DFT results

CaZn2P2 (space group P-3m1) | DFT-r2SCAN | V/N: 19.0 Å3/atom; vs measured: volume 19.31 Å³/atom (diffraction)
KTiO2 (space group R-3m) | r2SCAN+rVV10 | V/N: 12.4 Å3/atom
cubic strontium titanium trioxide (space group Pm-3m) | PET-MAD-S 1.6 (machine-learned potential) | V/N: 11.9 Å3/atom; vs measured: volume 11.91 Å³/atom (diffraction)
NbO2I (space group P2_1/m) | optB86b-vdW | V/N: 19.4 Å3/atom
Pt3Ga (space group I4/mcm) | PET-OMat-S (machine-learned potential) | V/N: 15.4 Å3/atom; vs measured: Pt3Ga (P4/mbm): volume 14.76 Å³/atom (diffraction)
cubic BAs (space group F-43m), +0.8% uniaxial strain along [001] | MACE-MPA-0 (machine-learned potential) | V/N: 13.9 Å3/atom; vs measured: unstrained BAs (F-43m): volume 13.63 Å³/atom (diffraction)
calcite-type magnesium carbonate, under biaxial strain of +1% in the (0001) plane | TPSS | V/N: 9.6 Å3/atom; vs measured: unstrained MgCO3 (R-3c): volume 9.31 Å³/atom (297 K, diffraction)
ZnCNi3 (space group Pm-3m) | DFT-PBE | V/N: 10.7 Å3/atom
AcOI (space group P4/nmm) | r2SCAN+rVV10 | V/N: 27.8 Å3/atom
HoMg (space group Pm-3m) | DFT-r2SCAN | V/N: 26.9 Å3/atom; vs measured: volume 26.47 Å³/atom (diffraction)
Li6SiSb (space group P4/mmm) | DFT-r2SCAN | V/N: 16.0 Å3/atom
In3Al2As4Sb (space group Cm) | DFT-PBEsol | V/N: 27.1 Å3/atom
Na6BiAs (space group P-6m2) | DFT-HSE06 | V/N: 27.8 Å3/atom
GeSiC2 (space group P-4m2) | PET-OMAD-S (machine-learned potential) | V/N: 11.1 Å3/atom
rock-salt cadmium monoxide, at p = 4 GPa | DFT-PBE | V/N: 13.4 Å3/atom; vs measured: CdO (Fm-3m) at ambient pressure: volume 12.94 Å³/atom (diffraction)
TaNb3As2P2 (space group Cm) | DFT-PBE | V/N: 16.8 Å3/atom
Nb2Mo3 (space group R-3m) | DFT-PBEsol | V/N: 16.1 Å3/atom
dizirconium oxide phosphate (Zr2O(PO4)2) (space group I4/m) | DFT-r2SCAN | V/N: 20.8 Å3/atom; vs measured: Zr2O(PO4)2 (Cmce): volume 13.06 Å³/atom (diffraction)
Tl2AgBSe4 (space group P-1) | DFT-PBEsol | V/N: 24.1 Å3/atom
ZnGa2TiN4 (space group I-42m) | DFT-r2SCAN | V/N: 11.7 Å3/atom
zinc hexathiohypodiphosphate (Zn2P2S6) (space group C2/m) | DFT-r2SCAN | V/N: 20.8 Å3/atom
U2TiO6 (space group Ccce) | DFT-r2SCAN | V/N: 12.7 Å3/atom
CuAu-ordered CuInS2 (space group P-4m2) | DFT (LDA) | V/N: 20.3 Å3/atom; vs measured: CuInS2 (I-42d): volume 21.22 Å³/atom (diffraction)
Po3TeO9 (space group R-3) | r2SCAN+rVV10 | V/N: 13.6 Å3/atom
Ti (space group Fm-3m), -0.8% biaxial strain in the (111) plane | DFT-PBEsol | V/N: 16.5 Å3/atom; vs measured: unstrained Ti (P63/mmc): volume 17.64 Å³/atom (diffraction)
BaAuBi (space group P63/mmc) | r2SCAN+rVV10 | V/N: 32.2 Å3/atom; vs measured: volume 31.84 Å³/atom (diffraction)
TaSiC2 (space group P3m1) | DFT-PBEsol | V/N: 12.2 Å3/atom
ZrIrB4 (space group Cmmm) | DFT-r2SCAN | V/N: 9.7 Å3/atom
PtCu3 (space group Pm-3m), at 4.5 GPa | DFT-PBEsol | V/N: 12.1 Å3/atom
B2 RhY | r2SCAN+SOC | V/N: 20.0 Å3/atom; vs measured: volume 19.77 Å³/atom (diffraction)
GeAs (space group C2/m) | r2SCAN+D4 | V/N: 24.8 Å3/atom
hcp elemental cadmium (space group P6_3/mmc), under biaxial strain of +0.75% in the (10-10) plane | PET-OMAD-S (machine-learned potential) | V/N: 21.1 Å3/atom; vs measured: unstrained Cd (P63/mmc): volume 21.59 Å³/atom (diffraction)